Calculations on HfCaCsF7 (No. 57) with r²SCAN yield a volume of 17 Å^3/atom.
With PET-OMat-S+D3(BJ) (machine-learned potential), we obtain for GeSiC2 (No. 115) (under biaxial strain of +2% in the (100) plane) a volume of 11 Å^3/atom.
Calculations on Ta3Y2Si4 (No. 14) with GGA-PBE yield a volume of 18 Å^3/atom.
With GGA-PBEsol, we obtain for BaMg2Cu4Ge2 (P4/mmm) a volume of 18 Å^3/atom.
With PET-OMAD-S (machine-learned potential), we obtain for SnHfTe4 (No. 82) a volume of 36 Å^3/atom.
With GGA-PBE, we obtain for hexagonal close-packed Ti (under biaxial strain of -1.6% in the (0001) plane) a volume of 17 Å^3/atom. In the lab, unstrained Ti (P63/mmc) shows a volume of 17.66 Å³/atom (diffraction).
With GGA-PBE, we obtain for AuKI3 (No. 12) a volume of 43 Å^3/atom. Experimentally, AuKI3 (P21/c) has a volume of 39.01 Å³/atom (diffraction).
Calculations on Ti2CN (P4/mmm) (1 + 1 superlattice) with optB88-vdW yield a volume of 10 Å^3/atom.
Calculations on NiAs-type VP (P63/mmc) with SevenNet-0 (machine-learned potential) yield a volume of 13 Å^3/atom. When it is measured, the volume is 13.62 Å³/atom (diffraction).
With r²SCAN, we obtain for CsAsO2 (No. 81) a volume of 26 Å^3/atom.
Calculations on YHfAs (I4/mmm) with r²SCAN yield a volume of 22 Å^3/atom.
With HSE06, we obtain for MgSO4 (I-4) a volume of 18 Å^3/atom. Measurements on MgSO4 (Pnma) find a volume of 11.35 Å³/atom (diffraction).